{"formula": "C11H5F4NO", "sg": "P-1", "xc": "r2SCAN+rVV10", "atomic volume [Å3/atom]": 10, "measured": "volume = 10.37 Å³/atom (93 K, diffraction)"}
{"formula": "CdSn₅Te₆", "sg": "C2/m", "case": "+3% uniaxial deformation along [010]", "xc": "r²SCAN", "atomic volume [Å3/atom]": 32}
{"formula": "Fe₃P₆O₂₀", "sg": "C222₁", "xc": "r2SCAN+U", "atomic volume [Å3/atom]": 14}
{"formula": "Sn₄FeTa", "sg": "P4/nbm", "xc": "r²SCAN", "atomic volume [Å3/atom]": 21}
{"formula": "Sn₂SbSe", "sg": "R3̄m", "xc": "r2SCAN+rVV10", "atomic volume [Å3/atom]": 27}
{"formula": "AlPO₄", "sg": "P2₁", "case": "(001) plane strained biaxially by -1.2%", "xc": "SOGGA", "atomic volume [Å3/atom]": 15, "measured": "unstrained AlPO4 (P3121): volume = 12.86 Å³/atom (diffraction)"}
{"formula": "Ge₃Sn", "sg": "P4̄m2", "xc": "optB88-vdW", "atomic volume [Å3/atom]": 27}
{"formula": "TlTe", "sg": "Fm-3m", "xc": "r2SCAN+rVV10", "atomic volume [Å3/atom]": 32, "measured": "TlTe (I4/mcm): volume = 32.37 Å³/atom (diffraction)"}
{"formula": "Zr₂Cd₃CaNa₄O₁₀", "sg": "P1", "xc": "HSE06", "atomic volume [Å3/atom]": 13}
{"formula": "NaAg3HfTe4", "sg": "P-43m", "xc": "HSE06", "atomic volume [Å3/atom]": 33}
{"formula": "Cs₂OSeCl₄", "sg": "Cmcm", "xc": "r2SCAN+rVV10", "atomic volume [Å3/atom]": 31}
{"formula": "Gd₂BaSe₄", "sg": "Pnma", "xc": "r2SCAN+rVV10", "atomic volume [Å3/atom]": 29}
{"formula": "GaZn₄Ag₃", "sg": "P4/mmm", "xc": "r²SCAN", "atomic volume [Å3/atom]": 16}
{"formula": "Mg₂HgCd₂S₅", "sg": "R3m", "xc": "r²SCAN", "atomic volume [Å3/atom]": 24}
{"formula": "Cs2Rb2AuIBr2", "sg": "Cmmm", "xc": "WC", "atomic volume [Å3/atom]": 44}
{"formula": "AuPdY", "sg": "Cmcm", "xc": "r²SCAN", "atomic volume [Å3/atom]": 20}